We ran hybrid DFT (HSE06) on Pb2MgF6 (P42/mnm, #136) and found that its calculated electronic band gap is 5.4 eV.

When AlBAs2 (P-4m2) (+2% biaxial strain in the (001) plane, other dimensions held) is calculated with GW (G0W0@PBE), the calculated electronic band gap is 1.2 eV.

As measured, CsIO3 (R3m) has a band gap of 4.2 eV (powder). When CsIO3 (R3m, #160) is calculated with DD-r2SCANH with spin-orbit coupling, the calculated electronic band gap is 5.2 eV.

Experiment gives WSeS (P3m1) an optical gap of 1.84 eV (film, 1 layer, photoluminescence band centre). When WSeS (C2/m, #12) is calculated with PBE+D3(BJ), the calculated electronic band gap is 0.9 eV.

Experimentally, LaRhSi (P213) has a band gap of 0 eV (cubic, a metal, no gap). When LaRhSi (P213, #198) is calculated with hybrid DFT (HSE06), the calculated electronic band gap is 0.0 eV.

We ran r2SCAN+rVV10 on Hg3CdSe (P4/nmm, #129) and found that its calculated electronic band gap is 0.0 eV.

When RbLuF4 (P4/mmm, #123) is calculated with DFT (r2SCAN), the calculated electronic band gap is 6.2 eV.

We ran PBE0@PBE on CaCN2 (R-3m, #166) and found that its calculated electronic band gap is 5.6 eV.

When Ba2LuO3F (Pnma, #62) is calculated with an optimally tuned hybrid with spin-orbit coupling, the calculated electronic band gap is 5.8 eV.

Experimentally, OsSi (P213) has a band gap of 0.34 eV (cubic). When B20 OsSi is calculated with HSEsol, the calculated electronic band gap is 1.1 eV.

When RuOCl2F (Immm) is calculated with r2SCAN+rVV10, the calculated electronic band gap is 0.6 eV.

Measurements on unstrained Si (4-layer polytype, P63/mmc) find a band gap of 1.2 eV (optical transmission). We ran DFT (r2SCAN) on hexagonal diamond Si (P63/mmc, #194) (uniaxial [11-20] strain of +1.5%) and found that its calculated electronic band gap is 0.4 eV.

When Na2PdCl4 (Cmmm, #65) is calculated with hybrid DFT (HSE06), the calculated electronic band gap is 1.8 eV.

Experimentally, AlSb (F-43m) at ambient pressure has a band gap of 1.62 eV (300 K). We ran rSCAN on B3 AlSb (at 2 GPa) and found that its calculated electronic band gap is 1.4 eV.

When half-Heusler TiNiSn (at 2.5 GPa) is calculated with GW (G0W0@PBE), the calculated electronic band gap is 0.7 eV.

We ran DFT-PBEsol on Ga2AlAs3 (I-4m2) (on the lattice of In2AlAs3) and found that its calculated electronic band gap is 0.0 eV.